Calculated properties

PuAgSrCl6 (P-31c) by r2SCAN+U -> magnetization 0.22 T
MgMn3P4O14 (P2_1/c) by r2SCAN+U -> magnetization 0.23 T
USc2Li3S6 (C2/m) by r2SCAN -> magnetization 0.15 T, degree of spin polarisation at the Fermi energy 99 %
Sn4Pd15Mn (P4/mmm) by r2SCAN -> magnetization 0.18 T, degree of spin polarisation at the Fermi energy -6 %
AlCr8Nb3 (P3m1) by r2SCAN -> magnetization 0.006 T, degree of spin polarisation at the Fermi energy -4 %
FePd3Pt12 (P4/mmm) by r2SCAN -> magnetization 0.36 T, degree of spin polarisation at the Fermi energy -25 %
CoMn2Ge (P4/mmm) by r2SCAN -> magnetization 1.95 T, degree of spin polarisation at the Fermi energy 39 %; vs experiment: CoMn2Ge (F-43m): saturation moment per atom = 0.7475 μB (polycrystal, 5 K, SQUID)
PuScCsBr6 (C2) by r2SCAN+rVV10 -> magnetization 0.19 T
gaudefroyite (Ca4Mn3O15B3C) by r2SCAN+U -> magnetization 0.49 T
Bi3Ti3Hf (R-3) by r2SCAN -> magnetization 0.23 T, degree of spin polarisation at the Fermi energy -2 %
BaAmP2O8 (C2/c) by r2SCAN -> magnetization 0.38 T
CaEu2Cu2O6 (C2/c) by r2SCAN -> magnetization 1.18 T, degree of spin polarisation at the Fermi energy 100 %
AlCaBa2 (Imm2) by r2SCAN -> magnetization 0.002 T, degree of spin polarisation at the Fermi energy 6 %
LiAm(CN2)2 (P21/m) by r2SCAN -> magnetization 0.72 T
GaGeV8S16 (P-4m2) by r2SCAN -> magnetization 0.13 T
SrCa2Cu2Si2 (R-3m) by r2SCAN -> magnetization 0.025 T, degree of spin polarisation at the Fermi energy 29 %